First-principles data

formula	symmetry	system	functional	remark	result	measured
Ni2CeSi2	I4/mmm, No. 139	-	r2SCAN	-	log-log slope of magnetic moment versus volume 4.17; bulk modulus B 135 GPa	-
defect chalcopyrite Al2ZnSe4	-	hole self-trapping	r2SCAN	-	self-trapping energy 0.16 eV; energy level above the valence band maximum 0.83 eV; lattice distortion energy 0.67 eV	-
InEu3O	Pm-3m, No. 221	-	r2SCAN	-	heat of formation -1.55 eV atom⁻¹	-
ScHS	P-6m2, No. 187	-	r2SCAN shifted to the HSE06 gap	-	n_∞ 3.02; optical dielectric constant 9.12; real part of the complex refractive index at 589 nm 3.36; birefringence in the long-wavelength limit 0.073; optical birefringence at 589 nm 0.151; photon energy hν at the 1 per micron onset of direct absorption 1.71 eV	-
Ba2PdPtH8	C2/m	-	r2SCAN	-	average electron effective mass 0.37 m₀	-
Fe2O(BO3)	Pc	-	r2SCAN+U	-	mean net atomic charge of Fe from Bader analysis 1.73 e; mean net atomic charge of B from Bader analysis 2.41 e; mean net atomic charge of O from Bader analysis -1.47 e	-
Fe2Cs3Cl9	P-3m1, No. 164	-	r2SCAN with spin–orbit coupling	-	magnetocrystalline anisotropy K 0.041 MJ/m³; anisotropy energy E_ani 0.049 meV per magnetic atom	-
CoSb/6H-SiC(000-1) interface	-	-	r2SCAN	-	specific interfacial energy 1.75 J/m^2	-
CaTaIr2Al	I-4m2	on the lattice of CaZrIr2Al	SOGGA11	-	density of states N(E) averaged over approximately E_F ± 0.2 eV 0.683 states/eV per atom	-
Cu2Ni3Co	Pmn21, No. 31	-	PET-OMat-S (machine-learned potential)	-	V/N 11.1 Å³/atom	-
SrPt2Sn2	C2/m	-	r2SCAN	-	Sr-site V_zz -8.18 ×10²¹ V/m²; η of the EFG at Sr 0.12; magnitude of the Sr quadrupole coupling constant 60.3 MHz; highest-frequency Sr NQR line 10.0 MHz; Sn-site V_zz 15.5 ×10²¹ V/m²; η of the EFG at Sn 0.10	-
Y3Si5/CdZnTe2(001) interface	-	-	r2SCAN	-	specific interfacial energy -0.13 J/m^2	-
IrCeGe	Pnma, No. 62	-	r2SCAN	-	shear modulus G 39.6 GPa; Young's modulus 108 GPa; Poisson ratio (ν) 0.36; density 11.4 g/cc; bulk modulus B 121 GPa; universal anisotropy index A^U 0.41	-
SnY	Cmcm, No. 63	-	r2SCAN	metallic, and in good metals electrons carry most of the heat	bulk/shear modulus ratio 1.71; longitudinal acoustic velocity 4.42 km s⁻¹; shear sound velocity 2.53 km s⁻¹; mean sound velocity v_m 2.81 km s⁻¹; Debye temperature θ_D 277 K; minimum phonon thermal conductivity 0.58 W/(m K)	-
NbSc5	Cmmm, No. 65	-	r2SCAN	-	molecular-field ordering temperature 25 K; Curie–Weiss θ -26 K	-
TaAc2NaO6	P21/c, No. 14	-	r2SCAN	-	V/N 14.6 Å³/atom	-
RhMgKCl6	P312, No. 149	in the RbMgRhCl6 lattice	r2SCAN	-	softest optical mode frequency at q = 0 (negative if unstable) 65.15 cm^-1; ⟨ε_∞⟩ 2.889; n_∞ (orientational average) 1.700; birefringence n_∥ − n_⊥ relative to the optic axis -0.193	-
Au3Cs3As2	R-3m, No. 166	-	r2SCAN+rVV10	-	heat of formation -0.59 eV atom⁻¹	-
P2O5	C2/c, No. 15	-	r2SCAN	-	mean P-site bond distance (CN = 6) 1.783 Å	-
PbFCl-type ZrOS	-	-	r2SCAN	-	V/N 13.8 Å³/atom	ZrOS (P213): volume = 15.40 Å³/atom (diffraction)
ZnV3C	Cmcm, No. 63	-	r2SCAN	metallic, and in good metals electrons carry most of the heat	bulk/shear modulus ratio 1.96; longitudinal acoustic velocity 6.88 km s⁻¹; shear sound velocity 3.79 km s⁻¹; mean sound velocity v_m 4.23 km s⁻¹; Debye temperature θ_D 551 K; minimum phonon thermal conductivity 1.5 W/(m K)	-
K2TiO3	Cmcm	at 300 K	r2SCAN	-	median v_g of heat-carrying phonons along the κ_max direction 3.7 km s⁻¹; median heat-carrier lifetime in the most thermally conductive direction 0.47 ps	-
BiLuLi2Te4	P2/m, No. 10	-	r2SCAN	-	theoretical energy gap 1.62 eV	-
Y2GeTaN5	Cmc21	-	r2SCAN shifted to the HSE06 gap	-	n_∞ 2.81; optical dielectric constant 7.89; real part of the complex refractive index at 589 nm 3.04; birefringence in the long-wavelength limit 0.256; optical birefringence at 589 nm 0.246; photon energy hν at the 1 per micron onset of direct absorption 1.71 eV	-
zincblende BP	F-43m, No. 216	copper at an interstitial site, at the allowed chemical potentials that minimize its formation energy	r2SCAN with HSE06 band edges	-	defect formation energy at the valence band maximum (q = +1) 3.02 eV; defect formation energy at the valence band maximum (q = 0) 4.93 eV	-
TlInThCl6	P-31c	-	r2SCAN+rVV10	-	Th-site V_zz 11.3 ×10²¹ V/m²; η of the EFG at Th 0.00; magnitude of the Th quadrupole coupling constant 851 MHz; highest-frequency Th NQR line 255 MHz; Cl-site V_zz -3.28 ×10²¹ V/m²; η of the EFG at Cl 0.51	-
Bi5Y6Sb	C2/m, No. 12	-	r2SCAN+rVV10	-	ρλ along the worst axis 75.3 ×10⁻¹⁶ Ω m²	-
AlGa3As4	P3m1, No. 156	-	HSE06	without LO-TO splitting	highest-frequency Γ mode without LO–TO splitting 374 cm^-1	-
NbN	I41md, No. 109	-	r2SCAN	signs depend on the cell's orientation	ionic contribution to the electro-optic coefficient r51 -0.09 pm/V; ionic contribution to the electro-optic coefficient r13 -0.13 pm/V; ionic contribution to the electro-optic coefficient r33 -0.29 pm/V	-
Zn2BeMgS4	R3m, No. 160	-	LMBJ	-	theoretical energy gap 4.17 eV	-
LaHfO2N	I212121	-	r2SCAN	-	strongest infrared line wavenumber 258 cm^-1; intensity of the strongest IR band 2081 km/mol; sum of infrared (IR) band intensities 7556 km/mol; highest longitudinal-optic (LO) polar mode frequency 859 cm^-1	-
WMn3O6	R-3, No. 148	-	r2SCAN+U+rVV10, with HSE06's ε∞	-	highest zone-centre phonon wavenumber with the longitudinal-optical (LO) correction 809 cm^-1; total hyperbolic bandwidth 218 cm^-1	-